formula	space group	system	theory	result	measured
HT-CoLiO2	-	-1% equibiaxial strain in (11-20)	DFT-PBEsol	lowest optical phonon at the zone centre (negative if imaginary) 253.3 cm⁻¹	-
NbMoS2Se2	Pm	-	GFN1-xTB (tight binding)	lowest optical phonon at the zone centre (negative if imaginary) 104.8 cm⁻¹	-
MoTiC	R3m	-	SevenNet-l3i5 (machine-learned potential)	lowest optical phonon at the zone centre (negative if imaginary) 206.4 cm⁻¹	-
Al5GaP6	P31m	-0.8% biaxial strain in the (0001) plane	r²SCAN+D3(BJ)-ATM	lowest optical phonon at the zone centre (negative if imaginary) 101.9 cm⁻¹	-
MoSiC$_2$	P6$_3$mc	-	DFT-PBEsol	lowest optical phonon at the zone centre (negative if imaginary) 75.89 cm⁻¹	-
TaRu3	Pm-3m	-	PET-OMat-S (machine-learned potential)	lowest optical phonon at the zone centre (negative if imaginary) 104.7 cm⁻¹	-
SnSSe	-	2D slab	DFT (LDA)	lowest optical phonon at the zone centre (negative if imaginary) 139.0 cm⁻¹	-
AlB2-type ScB$_2$	P6/mmm	at 3 GPa	DFT-PBEsol	lowest optical phonon at the zone centre (negative if imaginary) 435.2 cm⁻¹; resistivity from phonons at 300 K (in the basal plane) 7.100 μΩ cm; resistivity from phonons at 300 K (along c) 8.349 μΩ cm; electron-phonon coupling constant λ 0.299; electrons' mean free path at 300 K 14.37 nm	ScB2 (P6/mmm) at ambient pressure: resistivity 15 μΩ cm (295 K), resistivity 55 μΩ cm